Computed values

crystal  symmetry  system  method  remark  result  observed
Ra2I3Br  C2/m  -  r2SCAN+rVV10  -  calculated smallest direct gap including spin–orbit coupling (SOC) 4.10 eV  -
double perovskite Sr$_{2}$LaBiO$_{6}$  -  -  r2SCAN shifted to the HSE06 gap  -  photon energy at which the direct absorption coefficient reaches 1 μm⁻¹ 4.04 eV; calculated absorption onset energy minus bandgap 0.54 eV; photon energy at which the direct absorption coefficient reaches 10 μm⁻¹ 4.30 eV; direct absorption coefficient at 589 nm 0.00 per μm; maximum theoretical PV efficiency for a 0.5-micrometer-thick absorber (direct absorption only) 0.0 %  -
ScNi on diamond(001)  -  -  r²SCAN  -  γ$_{int}$ 2.67 J m-2  -
trigonal Ge$_{3}$SiO$_{8}$  No. 154  neutral silicon monovacancy, Si-rich  r²SCAN  -  change in total magnetization 0.0 Bohr magnetons  -
monoclinic Ti$_{6}$As$_{2}$O  No. 12  -  r²SCAN  -  stiffness matrix element C$_{44}$ 86.9 GPa; stiffness matrix element C$_{55}$ 84.6 GPa; stiffness matrix element C$_{66}$ 96.9 GPa; stiffness matrix element C$_{15}$ 2.7 GPa; stiffness matrix element C$_{25}$ 6.1 GPa; stiffness matrix element C$_{35}$ -8.6 GPa  -
rhombohedral barium titanium oxide  -  lanthanum atom occupying a titanium lattice site  HSE06  further charges may be stable  0–0 transition energy for electron capture starting from charge state 0 3.65 eV; reorganisation energy λ for electron capture by a centre of charge 0 1.28 eV; average phonon energy for electron capture in charge state 0 52 meV; lower bound on the HR factor for electron capture at charge 0 24.7; classical barrier for nonradiative electron capture in the 0 charge state 1.09 eV; E$_{em}$ (radiative e⁻ capture, initial charge 0) 2.37 eV  -
NaLi2CrO4  I-42m  (100) surface, 5.0 Å film  PET-OMat-S (machine-learned potential)  -  E$_{surf}$ 0.63 J m-2  -
monoclinic Cu$_{2}$B$_{2}$SeS$_{3}$  No. 5  -  r²SCAN  -  pressure derivative of the band gap -15.7 meV/GPa; calculated band gap volume deformation potential 1.81 eV; calculated direct-gap volume deformation potential a$_{V}$ 1.81 eV; modulus of hydrostatic compression 116 GPa  -
witherite (barium carbonate)  -  -  PBE  -  volume per atom 15.7 Å³ per atom  volume 15.23 Å³/atom (298 K, diffraction)
tetragonal HfZr$_{2}$As$_{2}$  No. 127  -  r²SCAN  -  hafnium 5d occupation number per atom 3.1; centre of gravity of the occupied Hf 5d states with respect to the Fermi energy -2.32 eV; zirconium 4d occupation number per atom 3.2; centre of gravity of the occupied Zr 4d states with respect to the Fermi energy -2.72 eV; arsenic 4s occupation number per atom 1.5; centre of gravity of the occupied As 4s states with respect to the Fermi energy -12.31 eV  -
tetragonal Ba$_{2}$AgZn$_{4}$In$_{3}$  No. 115  -  r²SCAN  -  Ba 5d contribution to N(E$_{F}$) in states per eV per Ba atom 0.60; Ag 4d contribution to N(E$_{F}$) in states per eV per Ag atom 0.035; Zn 3d contribution to N(E$_{F}$) in states per eV per Zn atom 0.008; In 5s contribution to N(E$_{F}$) in states per eV per In atom 0.034; In 5p contribution to N(E$_{F}$) in states per eV per In atom 0.59  -
triclinic C$_{22}$H$_{30}$N$_{4}$O$_{6}$  No. 2  -  r2SCAN+rVV10  -  stiffness matrix element C$_{44}$ 5.0 GPa; stiffness matrix element C$_{55}$ 9.2 GPa; stiffness matrix element C$_{66}$ 6.9 GPa; stiffness matrix element C$_{14}$ 1.6 GPa; stiffness matrix element C$_{15}$ -3.3 GPa; stiffness matrix element C$_{16}$ -2.8 GPa  -